Computed values

Within r2SCAN, Ba₂MoO₄ [#139] is found to have a volume of 16 Å³/atom.

TaMo₄W [#38] was studied in HSE06, where its volume equals 16 Å³/atom.

Lu2TeS [R-3m] was studied in r2SCAN, where its volume equals 23 Å³/atom.

Co₃Al [#123] was studied in r2SCAN, where its volume equals 11 Å³/atom.

GdCuOSe [#129] was studied in PBEsol+U, where its volume equals 16 Å³/atom.

Within PBEsol, Ru2CoAl4 [R-3m] is found to have a volume of 14 Å³/atom.

In6Ga2Sn [C2/m] was studied in r2SCAN, where its volume equals 25 Å³/atom.

Within r2SCAN, Y₅N [#166] is found to have a volume of 27 Å³/atom.

Within MACE-MPA-0 (machine-learned potential), Pt₃Mg [#221] is found to have a volume of 15 Å³/atom. Experiment gives Pt3Mg (P4/mmm) a volume of 14.00 Å³/atom (diffraction).

Within r2SCAN+rVV10, Bi₂WO₇ [#5] is found to have a volume of 14 Å³/atom.

Within r2SCAN, NASICON-type Ti₄Sn(PO₄)₆ is found to have a volume of 13 Å³/atom.

cubic titanium disulfide [#227] was studied in PBEsol, where its volume equals 19 Å³/atom. When TiS2 (C2/m) is measured, the volume is 39.12 Å³/atom (diffraction).

Cu₂Ag₂In [#8] was studied in r2SCAN, where its volume equals 16 Å³/atom.

VMnAs [#129] was studied in r2SCAN, where its volume equals 15 Å³/atom. In experiments on it, the volume is 14.97 Å³/atom (diffraction).

Within HSE06+D3, CdGa4As4Se [R3m] is found to have a volume of 23 Å³/atom.

Sc3AlCrN5 [Cm] was studied in r2SCAN, where its volume equals 11 Å³/atom.